First-principles data

[r2SCAN with HSE06 band edges] Li8N2Se (#109), nitrogen-site carbon, under the most favorable growth conditions for the defect: formation energy at the VBM for charge state +3 = -1.20 eV, formation energy at the VBM for charge state +2 = -0.27 eV, formation energy at the VBM for charge state +1 = 1.25 eV, formation energy at the VBM for charge state 0 = 2.13 eV, formation energy at the VBM for charge state -1 = 4.27 eV
[GW (G0W0@r2SCAN)] B2 calcium oxide: computed min. direct gap = 5.82 eV, quasiparticle residue at the top of the valence band = 0.77, quasi-particle pole strength at the conduction band bottom = 0.83 [measured: CaO (Fm-3m): smallest direct gap = 7.08 eV (assigned to Γ though others put the least direct gap at X, at an unstated temperature)]
[r²SCAN] La2IrAu3Ge4 (P4mm): mean Bader atomic volume of lanthanum = 21.8 Å³, mean Bader atomic volume of iridium = 23.1 Å³, mean Bader atomic volume of gold = 23.2 Å³, mean Bader atomic volume of germanium = 16.9 Å³
[r²SCAN] potassium silver selenide (K2Ag4Se3) (#12): second-order elastic constant C46 = -1.7 GPa
[HSE06+SOC] alpha-magnesium bismuthide (#164), free holes: largest ratio of power factor to scattering time at 300 K = 2.3 ×10¹⁰ W/(m K² s), largest ratio of power factor to scattering time at 600 K = 8.2 ×10¹⁰ W/(m K² s), largest ratio of power factor to scattering time at 900 K = 15 ×10¹⁰ W/(m K² s)
[r²SCAN] hafnium titanium platinum antimonide (Hf2TiPt4Sb4) (#121), for T = 600 K: κ_L along a in a single 100 nm grain = 3.2 W/(m·K), phonon thermal conductivity in the b direction inside one 100 nm grain = 3.2 W/(m·K), intragranular κ_lat along the c axis (grain size 100 nm) = 2.5 W/(m·K)
[r²SCAN] Ga2In3AsSb4 (#160): lowest zone-centre optic mode frequency (negative when imaginary) = 28.00 cm⁻¹
[r²SCAN] LaAuZn (Pnma): interband imaginary permittivity ε″ at 3 eV = 7.9, interband imaginary permittivity ε″ at 5 eV = 7.1
[SCAN] rubidium lead iodide (Rb2PbI4) (#12): computed bandgap = 2.76 eV
[r²SCAN] lithium chromium titanium selenide (Li3Cr2TiSe6) (#12): hole effective mass along b = 1.8 mₑ, hole mass 19° off the bc-plane normal = 3.9 mₑ, m_h at 19° to [001] = 18 mₑ
[r²SCAN] barium palladium indium germanide (Ba2Pd6InGe) (#12): Fermi-level DOS projected onto Ba 5d orbitals (per eV per Ba atom) = 0.22, Fermi-level DOS projected onto Pd 4d orbitals (per eV per Pd atom) = 0.19, Fermi-level DOS projected onto In 5s orbitals (per eV per In atom) = 0.042, Fermi-level DOS projected onto In 5p orbitals (per eV per In atom) = 0.48, Fermi-level DOS projected onto Ge 4s orbitals (per eV per Ge atom) = 0.033, Fermi-level DOS projected onto Ge 4p orbitals (per eV per Ge atom) = 0.67
[r²SCAN] rubidium chromium osmium oxide (RbCrOsO6) (#149), Mössbauer signal from 189Os nuclei: Os Mössbauer isomer shift with respect to the ¹⁸⁹Ir source = -2.11 mm/s
[r²SCAN] tetragonal double perovskite barium holmium tantalate: E_f = -3.50 eV/atom
[PBEsol+DMFT at 600 K with a fixed double counting] quadruple perovskite Mn4Cu3YO12, double counting: fixed, bands: pbesol, kelvin: 600: percentage of magnetic-ion-derived states at the poorer edge of the DMFT gap E_g, reported as 0 if E_g is zero or set by a wide band = 0.00 %
[r²SCAN] CaNiCuGa (R3m): electric field gradient V_zz at Ga = 12.8 ×10²¹ V/m², asymmetry parameter of the electric field gradient at Ga = 0.00, Ga quadrupolar coupling constant C_Q (absolute value) = 53.1 MHz, highest Ga NQR frequency = 26.5 MHz
[r²SCAN] manganese iron gold nitride (MnFe2AuN) (#123): electric field gradient V_zz at N = 0.71 ×10²¹ V/m², asymmetry parameter of the electric field gradient at N = 0.00, N quadrupolar coupling constant C_Q (absolute value) = 0.352 MHz, highest N NQR frequency = 0.264 MHz
[r²SCAN] scandium nickel germanide (Sc2Ni2Ge) (#71): n(Ge 4p) per atom summed over filled states = 3.5, occupied Ge 4p band centre relative to E_F = -3.52 eV
[r²SCAN] aluminogermanate sodalite Al3Na4Ge3O12I: ω_max = 965 cm⁻¹, ⟨ω_ph⟩ = 389 cm⁻¹, Debye characteristic temperature from the first moment of the phonon spectrum = 746 K, max. phononic bandgap width = 170 cm⁻¹, phonon zero-point energy E_ZP = 72.3 meV per atom, specific isochoric heat capacity c_v at T = 298 K = 0.592 kJ/(kg K)
[r2SCAN+rVV10] Zr3TaS8 (R-3m): intensity reflection coefficient at 450 nm = 39 %, intensity reflection coefficient at 550 nm = 38 %, intensity reflection coefficient at 633 nm = 34 %, intensity reflection coefficient at 650 nm = 33 %
[r²SCAN] Nb3SiB (Cmcm): G = 116 GPa, modulus of elasticity in tension = 293 GPa, lateral contraction ratio ν = 0.27, mass per unit volume = 7.08 g/cc, incompressibility K = 207 GPa, A^U = 0.65
[r2SCAN+rVV10] CaCuBi intermetallic (#194): Drude plasma energy ħΩ_p = 0.71 eV, Fermi-surface rms average of v_F = 3.79 ×10⁵ m/s, λ × ρ_0 = 440 ×10⁻¹⁶ Ω m², minimum unscreened plasma frequency = 0.34 eV, maximum plasma frequency = 0.84 eV, best-axis ρλ = 332 ×10⁻¹⁶ Ω m²
[r2SCAN+rVV10 with HSE06 band edges] silver indium aluminum selenide (Ag2InAlSe4) (#82), indium-on-silver antisite, site 2a: 0 0 0: number of unpaired electrons in the +2 charge state = 0.00, number of unpaired electrons in the +1 charge state = 1, number of unpaired electrons in the 0 charge state = 0.00
[r2SCAN+U] Ba2SrNpO6 (P21/c): n(Ba 5p) per atom summed over filled states = 5.9, occupied Ba 5p band center relative to the valence band maximum = -10.72 eV, n(Np 6d) per atom summed over filled states = 1.8, occupied Np 6d band center relative to the valence band maximum = -2.67 eV, n(Np 5f) per atom summed over filled states = 3.6, occupied Np 5f band center relative to the valence band maximum = -1.08 eV
[r²SCAN] Ba3Pd3Zn intermetallic (#12): g(E_F) = 0.36 per eV per atom
[r2SCAN+rVV10] C14H14Cu2I2N4 (#2): computed bandgap = 1.27 eV
[r2SCAN+U] Mg30NiCrO32 (P4/mmm): E_f = -2.94 eV/atom
[r2SCAN+rVV10] VInO2F4 (#11), (001) facet (remark: the crystal distorts in a learned potential): surface semi-local DFT ionization potential (IP) = 9.80 eV, depth of the conduction band minimum below the vacuum level in semilocal DFT = 6.14 eV
[r2SCAN+rVV10 with HSE06 band edges] monolayer SnO on PdBi2 (remark: this method failed a lab check: a barrier's change between two contacts, against spectra): n-SBH = 1.50 eV, p-SBH = 2.49 eV
[r²SCAN] VFe intermetallic (#221): ω_max = 302 cm⁻¹, ⟨ω_ph⟩ = 208 cm⁻¹, Debye characteristic temperature from the first moment of the phonon spectrum = 399 K, max. phononic bandgap width = 0 cm⁻¹, phonon zero-point energy E_ZP = 38.7 meV per atom, specific isochoric heat capacity c_v at T = 298 K = 0.428 kJ/(kg K)
[r2SCAN+rVV10] C4H4BrN2NaO3 (#15): bulk modulus B = 23 GPa
[HSE06, on the structure from r2SCAN+U, of the electrons alone, at long wavelengths] Mg4Fe3GaO16B4 (#6): real part of the refractive index = 1.870, birefringence = 0.058
[r²SCAN] SrPd9Ga3 intermetallic (#12): g(E_F) = 0.38 per eV per atom